Simulation summary

Within HSE, the (001) surface plane of double perovskite Ca2CoTeO6 (outermost layer half a plane of Ca2O2, subsurface 2 O, from the bulk band edges) is found to have a surface electron affinity χ of 1.20 eV.
Within optB86b-vdW, HfTeSe4 in P2/m, #10 is found to have an exfoliation energy of 21.8 meV Å⁻².
Within r2SCAN+D3(BJ)-ATM, the (11-20) surface plane of Sn3P4 in R-3m, #166 (thickness t = 6.1 Å) is found to have a surface energy of 0.65 J/m2.
C11H18O4 in P21, #4 was studied in r2SCAN+rVV10, where its minimum H–O interatomic distance equals 0.98 angstrom, its minimum C–H interatomic distance equals 1.08 angstrom and its minimum C–O interatomic distance equals 1.22 angstrom.
Within r2SCAN with HSE06 band edges, interstitial O in gamma-BiB3O6 in P21/c (in the growth that favours it most) (remark: further charges may be stable) is found to have a formation energy with the Fermi level at midgap of 2.94 eV.
Within r²SCAN, YAl2Ge2 in P-3m1, #164 is found to have an average on-site force constant of Y of 90 N/m, an average on-site force constant of Al of 108 N/m and an average on-site force constant of Ge of 142 N/m.
Within r²SCAN, Nb2MoO6 in P21/c, #14 is found to have an average volume per atom of 11.5 Å³/atom.
Within r2SCAN+rVV10, amorphous In0.75Zn0.13Ge0.12O1.495 (remark: a learned potential made the glass) is found to have a ⟨Z*⟩ of Ge of 3.36 e, a ⟨Z*⟩ of In of 3.24 e, a ⟨Z*⟩ of O of -2.09 e and a ⟨Z*⟩ of Zn of 2.19 e.
Sr2Zn4In3Sn in P-4m2 was studied in r²SCAN, where its calculated band gap E_g equals 0.00 eV.
Within vdW-DF3-opt1, Ba2Al2Se5 in P-3m1, #164 is found to have a ΔE_f of -1.29 eV atom⁻¹.
Within r²SCAN, K2IrCl4F2 in C2/m is found to have a volume magnetization μ_0M of 0.056 T.
Within r²SCAN, the (110) surface plane of Y2Co3Si5 in Ibam, #72 (outermost layer Si, subsurface 2 Co and, on the other side, outermost layer Y, subsurface 2 Si) is found to have an average surface energy of the two slab faces of 1.94 J/m2 and an azimuthally averaged mean surface stress (tensile > 0) of 1.2 N/m.
Within r2SCAN+D3(BJ), Hf2SnS5Se in P3m1, #156 is found to have an absorption edge at α = 10 μm⁻¹ of 2.179 eV, a reflectivity R(λ = 589 nm) of 33.57 %, a real part of the complex refractive index at 589 nm of 3.725, a real part of the complex refractive index at 193 nm of 2.447 and an imaginary refractive index (193 nm) of 1.769.
Within HSE, PtMn in Pm-3m, #221 (in the unit cell of NiMn) (remark: without LO-TO splitting) is found to have an ω_max(Γ) of 290 cm-1.
Within G0W0 from r2SCAN (with r2SCAN's spin-orbit coupling added), ZnAl2Te4 (zinc aluminum telluride) in I-4, #82 is found to have a minimum vertical band gap from one-shot GW with spin-orbit coupling of 2.77 eV and a calculated G₀W₀+SOC gap difference E_g(direct) − E_g(fundamental) of 0.09 eV.
Within G0W0 from r2SCAN, Si (silicon) (r2SCAN-optimized structure) is found to have a calculated E_g (direct) of 3.39 eV. In the lab, it shows a smallest direct gap of 3.29 eV (at 300 K, by electroreflectance, on a single crystal).
C17H9Cl2NO3Pb in P-1 was studied in r2SCAN+rVV10, where its density-of-states mass of conduction electrons equals 6.1 mₑ, its effective conduction band density of states (300 K) equals 3.7e+20 cm^-3, its ΔE to next CB equals 0.14 eV, its m_h* equals 6.5 mₑ, its hole density-of-states effective mass equals 7.4 mₑ and its hole effective density of states (Nv) at room temperature equals 5e+20 cm^-3.
CuAuS in Cmcm (at 300 K) was studied in r²SCAN, where its cubic anharmonic force as a percentage of the harmonic force at classical thermal displacements equals 23, its 100 × τ_4ph⁻¹/τ_total⁻¹ for heat-carrying modes equals 21 and its percentage of lattice thermal conductivity from wave-like tunnelling equals 3.
RbCr3O8 in C2/m, #12 was studied in HSE, where its size of the largest magnetic moment inside any chromium atomic sphere equals 2.36 μ_B.
AgSnAsTe3 in P21/m, #11 was studied in HSE06 + spin-orbit coupling, where its Seebeck coefficient S of the undoped material at room temperature equals -103 uV/K, its Seebeck coefficient S of the undoped material at 600 K equals -116 uV/K and its Seebeck coefficient S of the undoped material at 900 K equals -118 uV/K.
Selenium on the silver site (Se_{Ag}) in AgNCO in P21/m, #11 (1/8 substitution) was studied in HSE, where its calculated max. energy gap near E_F equals 2.444 eV, its calculated ε(lowest unoccupied) − ε(highest occupied) equals 0.963 eV, its M_tot per cell equals 1 μ_B and its largest local spin magnetic moment μ_spin equals 0.479 μ_B.
LiGeF5 in C2/c, #15 was studied in r²SCAN, where its second-order elastic constant C44 equals 13.7 GPa, its second-order elastic constant C55 equals 35.7 GPa, its second-order elastic constant C66 equals 9.2 GPa, its second-order elastic constant C15 equals 0.3 GPa, its second-order elastic constant C25 equals 9.6 GPa and its second-order elastic constant C35 equals -29.8 GPa.
Within r2SCAN+rVV10, monolayer SnO on W(110) (remark: the sheet didn't stay whole) is found to have a work of adhesion W_adh for rigid separation of 1.814 J/m2, an interlayer distance of 2.583 angstrom, a WF of the contact of 5.005 eV and a change in E_vac after adding the 2D layer of -1.008 eV.
Sr3LaZn4 in P4/mmm, #123 was studied in r²SCAN, where its main component V_zz of the EFG tensor at La equals 4.41 ×10²¹ V/m², its asymmetry parameter of the electric field gradient at La equals 0.00, its magnitude of C_Q(La) equals 22.0 MHz and its max. NQR freq. (La) equals 4.71 MHz.